| Crystal | Space group | Case | Functional | Remark | Result | experiment |
|---|---|---|---|---|---|---|
| C14N2H6SeS | P1 | - | r2SCAN+D3(BJ) | doubtful: two programs disagree under rVV10 | a-axis length 3.837 Å; lattice parameter b 5.881 Å; c-axis length 12.29 Å | - |
| V2MoCr | F-43m, cubic | - | r²SCAN | - | a-axis length 5.965 Å; ρ 7.819 g/cm^3; average nearest-neighbor distance 2.583 Å; shortest Cr–X distance (X in the first shell) 2.583 Å; d_max from Cr to its first coordination shell 2.583 Å | - |
| Sc3Ni2Cu | P-3m1, trigonal | - | r²SCAN | - | a-axis length 4.490 Å; c-axis length 11.01 Å; ρ 5.456 g/cm^3; average nearest-neighbor distance 2.720 Å; shortest Cu–X distance (X in the first shell) 2.745 Å; d_max from Cu to its first coordination shell 2.791 Å | - |
| TiIrCu | Cmcm | at 2.5 GPa | GGA-PBEsol | - | a-axis length 2.967 Å; lattice parameter b 13.04 Å; c-axis length 4.207 Å; ρ 12.38 g/cm^3; average nearest-neighbor distance 2.588 Å; shortest Cu–X distance (X in the first shell) 2.585 Å | - |
| Ni2Ge | P63/mmc | Mg substituting for Ge, 1 in 12 | r²SCAN | - | a-axis length 3.992 Å; c-axis length 5.029 Å; average of the 11 shortest interatomic distances from the doping site 2.575 Å; change in average atomic volume 0.524 % | - |
| Ag2SnAsSe4 | P1 | - | r²SCAN | - | a-axis length 4.141 Å; lattice parameter b 6.865 Å; c-axis length 6.957 Å; ρ 6.436 g/cm^3; average nearest-neighbor distance 2.579 Å; average nearest-neighbor distance around Se (CN = 6) 2.880 Å | - |
| A15 Cr3Ir | - | - | GGA-PBEsol | - | a-axis length 4.592 Å | a = 4.668 Å (A15) |
| half-Heusler HfPtSn | - | - | r²SCAN | - | a-axis length 6.338 Å | a = 6.31 Å (diffraction) |
| chalcostibite copper antimony disulphide | - | - | r²SCAN | - | a-axis length 6.084 Å; lattice parameter b 3.794 Å; c-axis length 14.554 Å | a = 6.021, b = 3.802, c = 14.501 Å (orthorhombic chalcostibite, powder XRD, on the paper's own axes) |
| NbOBrI2 | C2/m, monoclinic | (010) biaxial strain, ε = -0.5% | r2SCAN+D3(BJ) | - | a-axis length 14.07 Å; lattice parameter b 3.850 Å; c-axis length 12.15 Å; ρ 5.048 g/cm^3; average nearest-neighbor distance 2.374 Å; shortest Nb–X distance (X in the first shell) 1.929 Å | - |
| BaMnF4 | Cmc21 | - | revPBE | - | a-axis length 4.300 Å; lattice parameter b 15.760 Å; c-axis length 6.150 Å | a = 4.237, b = 15.17, c = 6.021 Å (296 K, diffraction, on the paper's own axes) |
| caesium lead bromide | Cmcm, orthorhombic | (010) biaxial strain, ε = +1.2% | r²SCAN | - | a-axis length 4.565 Å; lattice parameter b 14.53 Å; c-axis length 11.75 Å; ρ 4.942 g/cm^3; average nearest-neighbor distance 3.173 Å; shortest Br–X distance (X in the first shell) 3.030 Å | unstrained CsPbBr3 (orthorhombic, Pnma): density = 4.86 g/cm³ |